First-principles data

| formula | symmetry | system | expt. | theory | remark | result |
|---|---|---|---|---|---|---|
| Re6RhPt | No. 187 | - | - | r2SCAN meta-GGA | - | imaginary part of the interband dielectric function at 3 eV 37; imaginary part of the interband dielectric function at 5 eV 18 |
| glassy Ti0.72Ta0.28O2.14 | - | - | - | r²SCAN+rVV10 | a learned potential made the glass | material density 5.27 g cm⁻³ |
| DyIrSi3 | No. 107 | uniaxial strain ∥ [100]: +1% | - | DFT (PBEsol) | - | magnetization M 0.92 μ_B/atom |
| ZrMo2C | No. 194 | - | - | DFT (PBEsol) | - | E_f -0.08 eV per atom |
| Nb2AsP | No. 7 | - | - | PET-OMAD-S (machine-learned potential) | - | G_VRH 83.03 GPa; Hill Young's modulus EH 213.6 GPa; maximum zone-centre phonon frequency ω_max of the modelled cell 352.4 cm-1; ΔE_mix vs. I41md NbAs and I41md NbP 16.38 meV per atom; ν_VRH 0.286; longitudinal wave speed cL in a polycrystal 6.129 km/s |
| Be3CdS3Se | R3m | - | - | r2SCAN meta-GGA | doubtful | lattice thermal conductivity at 300 K, averaged over x, y and z 9.553 W/mK; lattice contribution to the c-axis thermal conductivity at 300 K 2.772 W/mK; average lattice thermal conductivity of the isotopically pure crystal at 300 K 9.788 W/mK |
| wurtzite AlN | P63mc | S on N's site | - | r2SCAN meta-GGA | - | donor level (+/0) above Ev 4.65 eV |
| MgBePH | No. 156 | - | - | TASK | - | harmonic average of the effective mass of holes over crystal directions 0.541 m_e |
| CaPd2Ga2 | I4/mmm | - | - | r2SCAN meta-GGA | - | theoretical E_gap 0.00 eV |
| BaPdO3 | No. 185 | - | - | r2SCAN meta-GGA | - | valence-band Fröhlich constant 5.74; effective longitudinal optical phonon frequency 35 meV |
| Ca3SnS4 | P4/mmm | - | - | rev-vdW-DF2 | - | E_f -1.90 eV per atom |
| Ag5InF8 | No. 82 | - | - | r2SCAN meta-GGA | - | mean atoms-in-molecules (AIM) charge on Ag 0.76 e; mean atoms-in-molecules (AIM) charge on In 2.20 e; mean atoms-in-molecules (AIM) charge on F -0.75 e |
| Ca3Cu2Zn2Si4 | Immm | - | - | r2SCAN meta-GGA | metallic, and in good metals electrons carry most of the heat | K/G 1.59; longitudinal wave velocity 5.93 km/s; S-wave velocity VS 3.46 km/s; average acoustic velocity 3.84 km/s; ΘD 430 K; minimum phonon thermal conductivity 1.0 W/mK |
| Hf2CrPt9 | P4/mmm | - | - | r2SCAN meta-GGA | - | Fermi-level DOS projected onto Hf 5d orbitals (per eV per Hf atom) 0.16; Fermi-level DOS projected onto Cr 3d orbitals (per eV per Cr atom) 1.53; Fermi-level DOS projected onto Pt 5d orbitals (per eV per Pt atom) 0.62 |
| NaPbBiBr6 | No. 163 | - | - | r²SCAN+rVV10 | - | principal component of the electric field gradient at the sodium site 0.075 ×10²¹ V/m²; EFG asymmetry (Na) 0.00; modulus of the sodium nuclear quadrupole coupling e²Qq/h 0.188 MHz; highest ν_NQR(Na) 0.094 MHz; principal component of the electric field gradient at the lead site 4.23 ×10²¹ V/m²; EFG asymmetry (Pb) 0.00 |
| NaBeAs | No. 187 | - | - | HLE16 | doubtful | conduction-band effective mass 0.81 m_e |
| Mg2Sn2P3As | C2 | +1.5% biaxial strain in the (001) plane | - | PET-MAD-S 1.6 (machine-learned potential) | - | softest optical mode frequency at q = 0 (negative if unstable) 83.52 cm-1 |
| MgScGaO4 | No. 74 | Pr_Sc, under the most favorable growth conditions for the defect | - | r²SCAN with HSE06 band edges | - | formation energy in the +1 charge state with the Fermi level at the valence band maximum 1.99 eV; formation energy in the 0 charge state with the Fermi level at the valence band maximum 2.75 eV |
| NaGaGe2O6 pyroxene | - | electron carriers | - | r²SCAN + spin-orbit coupling | - | Seebeck coefficient at 300 K and a carrier concentration of 1e+18 cm⁻³ -355 μV/K; Seebeck coefficient at 300 K and a carrier concentration of 1e+19 cm⁻³ -170 μV/K; Seebeck coefficient at 300 K and a carrier concentration of 1e+20 cm⁻³ -48 μV/K |
| ZnCoS2 | No. 26 | - | - | r²SCAN+rVV10 | - | D_calc 4.19 g cm⁻³; energy relative to competing phases 26 meV per atom; cohesive energy of the solid 3.91 eV per atom |
| 2H-AgCoO2 | - | calculated at 600 K | - | r²SCAN+U | - | median group speed of heat-carrying modes in the direction of poorest heat conduction 3.8 km/s; median relaxation time τ of the heat carriers in the most thermally resistive direction 11 ps |
| Tl2Ni2O5 | No. 123 | - | - | r²SCAN+U | - | mean atoms-in-molecules (AIM) basin volume for Tl 17.6 Å^3; mean atoms-in-molecules (AIM) basin volume for Ni 8.7 Å^3; mean atoms-in-molecules (AIM) basin volume for O 11.3 Å^3 |
| C7H3CdNO4 | P21/c | - | - | r²SCAN+rVV10 | - | nearest-neighbour bond length d(C–H) 1.08 Å; nearest-neighbour bond length d(C–O) 1.24 Å; nearest-neighbour bond length d(C–N) 1.33 Å; C–C nearest-neighbor distance 1.38 Å; nearest-neighbour bond length d(Cd–O) 2.24 Å |
| Mn2Ni3Pd3 | No. 47 | - | - | r2SCAN meta-GGA | - | bulk elastic modulus 171 GPa |
| (10-1)-oriented CaLa5Te6 surface | No. 12 | outermost layer CaLa5Te6, subsurface CaLa5Te6 | - | r²SCAN+rVV10 | - | work function φ 2.86 eV |
| MgCoFe4O8 | No. 160 | - | - | r²SCAN+U | - | nearest-neighbour bond length d(Fe–O) 1.91 Å; nearest-neighbour bond length d(Co–O) 1.95 Å; nearest-neighbour bond length d(Mg–O) 2.05 Å |
| AgBiSnSe3 | No. 11 | - | - | r²SCAN+rVV10 | - | conduction-band effective mass 0.27 m_e |
| Pt2Ag | No. 164 | - | - | r2SCAN meta-GGA | - | phonon-induced electrical resistivity parallel to the basal plane at 300 K 7.936 uOhm cm; phonon contribution to the c-axis resistivity at 300 K 11.53 uOhm cm; electron-phonon coupling constant λ 0.366; 300 K electron mean free path 9.163 nm |
| NaBeSb | P63/mmc | - | volume = 23.10 Å³/atom (diffraction) | DFT (PBEsol) | - | atomic volume 22.6 Å3/atom |
| Sr2CeCrO6 | No. 14 | - | - | r²SCAN+U | - | valence-band effective DOS at 300 K 2.4e+20 cm^-3; separation of the two highest valence bands in the VBM spin channel 0.00 eV; energy spacing ΔE between the α- and β-spin valence-band tops 0.71 eV |
| C7H9N3O2 | No. 2 | - | - | r²SCAN+rVV10 | - | E_f -0.21 eV per atom |
| CH3Cl3Sn | No. 62 | at 4 GPa | - | GLLB-SC | - | theoretical minimum direct band gap 5.707 eV |